DFT results

With VASP (PBEsol), we obtain for germanium (dopant: gallium, concentration: 10^19.9 atoms/cm³, growth temperature: 850 °C) (remark: an upper limit) a decimal logarithm of the compensation charge density in cm⁻³ of 12.
Calculations on BaAg4TeSe2 [Cmcm] with r2SCAN+rVV10 yield a formation energy with respect to competing phases of 24 meV atom⁻¹.
Calculations on Al2AsGaSb2 [#119] with DFT-PBEsol yield a lowest q = 0 optical phonon frequency ν_opt (minus sign if imaginary) of 54.76 1/cm, a κ_l,avg (300 K) of 20.80 W/(m·K), a lattice contribution to the thermal conductivity normal to the c axis at 300 K of 23.93 W/(m·K) and an average κ_L at 300 K (isotopically pure) of 21.13 W/(m·K).
With DFT-HSE06, we obtain for zinc titanium nitride (ZnTiN2) [#186] a computed min. direct gap of 2.47 eV and a density ρ of 5.55 g/cc.
With PBE+D3(BJ), we obtain for brucite H2MgO2 [#164] ((0001)-plane biaxial strain: +3%) a volume per atom of 8.3 Å³ per atom. In the lab, unstrained H2MgO2 (P-3m1) shows a volume of 8.20 Å³/atom (diffraction).
Calculations on CuP2O6 [C2/c] with a test of r2SCAN's magnetic order (no splitting calculated) yield an average altermagnetic splitting ⟨ΔE⟩ from HSE06 of 0.000 eV.
With r2SCAN+U, we obtain for pyrite-type nickel fluoride a maximum on-site magnetic moment of 1.76 Bohr magnetons, a magnetization of 0.00 T and a lowest energy among non-FM spin configurations, referenced to FM of -10 meV per magnetic atom. Measurements on NiF2 (tetragonal, P42/mnm) find an ordered moment of 2 μB (for Ni, 23 K).
Calculations on Fe2NiSe3 [#59] with DFT-PBEsol yield a maximum on-site magnetic moment of 1.60 Bohr magnetons, a magnetization of 0.00 T, a magnitude of the spin polarization at the Fermi level of 0.0 % and a lowest energy among non-FM spin configurations, referenced to FM of -19 meV per magnetic atom.
Calculations on BaCuF4 [#148] with DFT-PBE yield a density ρ of 4.59 g/cc, a formation energy with respect to competing phases of 51 meV atom⁻¹ and an energy of cohesion of 4.35 eV per atom.
With DFT-r2SCAN, we obtain for lithium tetrachlorozincate (Li2ZnCl4) [#121] a maximum thickness-extensional electromechanical coupling k_t² of 3.0 %, a maximum longitudinal piezoelectric strain coefficient of 9.2 pC/N, a maximum longitudinal piezoelectric stress coefficient of 0.19 C/m², a maximum e31,f of 0.20 C/m², a largest g_33 over all crystal orientations of 218.4 mV m/N and a max. harvester FoM e31,f²/ε of 0.9 GPa.
With HSEsol, we obtain for NaAgBrCl [P-6m2] a total magnetic moment per atom of 0.00 μB/atom.
Calculations on Cl3NbTl [#174] with r2SCAN+U yield a computed min. direct gap of 1.46 eV.